Compound	Space group	Case	experiment	Theory	Average volume per atom [Å³ per atom]
monoclinic LiBi$_{4}$Ta$_{3}$O$_{14}$	C2/c	-	-	DFT (PBEsol)	13
orthorhombic Sn$_{3}$CdO$_{4}$	Amm2	-	-	vdW-DF3-opt2	17
ZrPtSe2Te2	P3m1	-	-	r2SCAN+rVV10	26
CdFe$_{2}$O$_{4}$ spinel ferrite	-	-	-	r2SCAN+rVV10	12
tetragonal Hf$_{2}$Ni$_{2}$Al	P4/mbm	-	-	DFT (r2SCAN)	16
tetragonal Y$_{4}$Mg$_{3}$Zn	P4/mmm	-	-	DFT (r2SCAN)	26
tetragonal CS$_{2}$	P4$_{2}$/mnm	-	-	DFT (LDA)	23
cubic VPt	Pm$\bar{3}$m	-	VPt (P4/mmm): volume = 14.08 Å³/atom (diffraction)	MEAM (force field)	14
tetragonal Zr$_{21}$S$_{8}$	I4/m	-	-	DFT (r2SCAN)	20
orthorhombic CaLaIrIn	Amm2	-	-	BLYP	28
Ag2AuIn4	C2/m	-	-	DFT (r2SCAN)	23
Tm3Al4	Cmcm	-	-	DFT (r2SCAN)	22
cubic B$_{4}$As$_{3}$N	P$\bar{4}$3m	-	-	PBEsol+D3(BJ)	11
B1 AgBr	-	-	volume = 24.04 Å³/atom (diffraction)	MACE-MPA-0 (a learned potential that was trained on PBE), at its own relaxed structure and not DFT's	25
rhombohedral ErPtO$_{2}$	R$\bar{3}$m	-	-	DFT (PBEsol)	15
rhombohedral Ti$_{6}$GaN	R$\bar{3}$	-	-	DFT (r2SCAN)	15
TlEuI3	Cmcm	-	-	r2SCAN+rVV10	41
Pd2Cd	R-3m	-	-	rev-vdW-DF2	16
trigonal Sr$_{3}$Ti$_{2}$SnO$_{9}$	P$\bar{3}$m1	-	-	hybrid DFT (HSE06)	12
MgZn5O6	P-3m1	at 6 GPa	-	rigid-ion Morse (force field)	9
Zr10WSb5	I422	-	-	DFT (r2SCAN)	22